Calculated properties

At the r2SCAN+rVV10 shifted to the HSE06 gap level, orthorhombic Rb₂BeTiSe₄ (Fddd) shows a calculated absorption edge offset above Eg of 0.23 eV, a direct absorption edge (α = 10 μm⁻¹) of 3.37 eV, an α_dir(589 nm) of 0.00 per μm and an ideal solar cell efficiency η (thickness L = 0.5 μm, direct absorption) of 7.3 %.
At the r2SCAN level, tetragonal La₂RuCu₃Ga₄ (P-4m2) shows an optical dielectric constant (real part, 633 nm) of -7.8 and an ε2 at 633 nm of 17.
According to r2SCAN+rVV10, trigonal PbLaInCl₆ (P-31c) has an energy above the convex hull of 107 meV atom⁻¹, a cohesive energy (E_coh) of 3.86 eV/atom, a mass density of 3.70 g cm⁻³ and a formation energy with SOC of -1.844 eV/atom.
At the r2SCAN with spin–orbit coupling level, hole-type charge carriers in tetragonal Na₄OBr₂ (I4/mmm) (remark: The holes are so heavy that they may hop rather than move in bands, which the calculation assumes) shows a thermoelectric power (TEP) at 600 K with doping of 1e+18 per cubic centimetre of 844 μV/K, a thermoelectric power (TEP) at 600 K with doping of 1e+19 per cubic centimetre of 646 μV/K, a thermoelectric power (TEP) at 600 K with doping of 1e+20 per cubic centimetre of 447 μV/K and a thermoelectric power (TEP) at 600 K with doping of 1e+21 per cubic centimetre of 248 μV/K.
At the r2SCAN level, hexagonal LaPdGa (P-62m) shows an unscreened intraband plasma energy of 3.20 eV, a smallest principal value of unscreened ħω_p of 2.84 eV, an energy of the lowest-lying plasmon of 12.69 eV, a total solar absorptance of an opaque surface of 42 %, a light transmittance τv of a 10 nm layer of 24 % and a width of the energy range where the principal components of Re ε differ in sign of 0.00 eV.
According to r2SCAN+rVV10, orthorhombic K₃Fe₂Se₄ (Pnma) (at 300 K) has a median mean free path of heat-carrying phonons of 13 nm, a median group velocity vg of the heat carriers of 1.7 km s⁻¹ and a median phonon scattering time for heat-carrying modes of 6.3 ps.
At the r2SCAN level, HfZr12In3 (P4/mmm) shows a nearest-neighbour Zr–Zr distance of 3.14 angstrom, a Zr–In nearest-neighbor distance of 3.16 angstrom and a Hf–Zr nearest-neighbor distance of 3.17 angstrom.
At the r2SCAN+SOC level, the tetragonal Ba₅Ca (101) surface (P4/mmm) (13.7 Å film) shows a WF of 2.25 eV.
At the r2SCAN+rVV10 level, I41/a SrWO4(001) on P-4m2 Si3Ge(110) [diamond structure (100)] shows a minimum interfacial distance of 1.73 angstrom and an interface dipole Δ of -1.67 eV.
According to PBE0, thenardite (Na2SO4) (Fddd) has an average volume per atom of 12.8 A^3/atom. When it is measured, the volume is 12.67 Å³/atom (diffraction).
According to PBEsol, orthorhombic La₅Bi₄Se (Immm) has an average volume per atom of 33.7 A^3/atom.
According to r2SCAN, trigonal Cs₃RbCa₂F₉ (P-3m1) has a Ca NQCC (absolute value) of 0.195 MHz and a highest nuclear quadrupole resonance frequency of calcium of 0.042 MHz.
According to HSE06, orthorhombic Zn₂PN₃ (Cmc2₁) has a calculated band-gap energy of 4.17 eV. When it is measured, the band gap is 3.7 eV (powder, diffuse reflectance).
At the rVV10 level, a neutral S vacancy (site 5 of 7) in TaSn3S7Se (P3m1) (36-atom cell, from the pure elements) shows a ΔEf of 1.37 eV.
At the r2SCAN level, orthorhombic Hf₂Nb₃Ge₄ (Pnma) shows a ΔHf of -0.69 eV/atom.
At the r2SCAN with HSE06 band edges level, a substitutional S impurity at the O site in β-Zn₂P₂O₇ (site 8j at 0.22 0.15 0.22) shows an emission bandwidth at 300 K for electron capture by a center of charge +2 of 1.14 eV.
At the r2SCAN with HSE06 band edges level, a substitutional Al impurity at the Mg site in orthorhombic MgB₂C₂ (Cmce) (site 8d at 0.15 0 0, in the growth that favours it most) shows an E_form at the VBM (q = +1) of -0.47 eV and an E_form at the VBM (q = 0) of 1.37 eV.
According to r2SCAN, rhombohedral Pd₄Cu₂Ag (R-3m) has an absorptive part ε2 of the interband dielectric function averaged from 800 to 2500 nm of 30.
At the r2SCAN+rVV10 level, an orthorhombic strontium stannate (010)/tetragonal Bi₂OS₂(001) stack shows a work of interfacial separation of 1.32 J m-2, a minimum interfacial distance of 2.63 angstrom and an interface dipole Δ of -0.22 eV.
According to r2SCAN, triclinic Li₄HP₅O₁₅ (P-1) has a conduction-band density-of-states effective mass of 0.58 m_0, an effective density of states in the conduction band at 300 K of 1.1e+19 per cm³, an energy offset of the second conduction band from the first of 1.15 eV, a hole effective mass mp* of 21 m_0, a hole density-of-states effective mass of 19 m_0 and an effective DOS Nv (T = 300 K) of 2.1e+21 per cm³.
According to r2SCAN, orthorhombic YMn₂Se₄ (Cmcm) has a Vzz(Y) of 6.70 ×10²¹ V/m², an Y quadrupolar asymmetry parameter ηQ of 0.77, a Vzz(Mn) of -3.40 ×10²¹ V/m², a Mn quadrupolar asymmetry parameter ηQ of 0.11, a Mn NQCC (absolute value) of 27.1 MHz and a highest nuclear quadrupole resonance frequency of manganese of 8.12 MHz.
At the r2SCAN+D3(BJ) level, monoclinic C₆H₁₄O₅ (C2) (at 1.5 GPa) shows a lattice constant a of 10.40 angstrom, a lattice parameter b of 7.150 angstrom, a lattice constant c of 4.905 angstrom, a mass density of 1.570 g cm⁻³, a ⟨dNN⟩ of 1.048 angstrom and a minimum first-shell distance around H of 0.988 angstrom. In experiments on C6H14O5 (C2), a = 10.675, b = 7.35, c = 5.197 Å (on the paper's own axes).
According to PBEsol with spin–orbit coupling, HfZr5 (P6/mmm) has an intrinsic resistivity at 300 K of 37.0 micro-ohm cm.
According to HSE06, the (11-1) surface of Cu2CdSiTeS3 (Cm) (ending in half a plane of Cd over S, from the bulk band edges) has a surface ionization potential of 5.59 eV.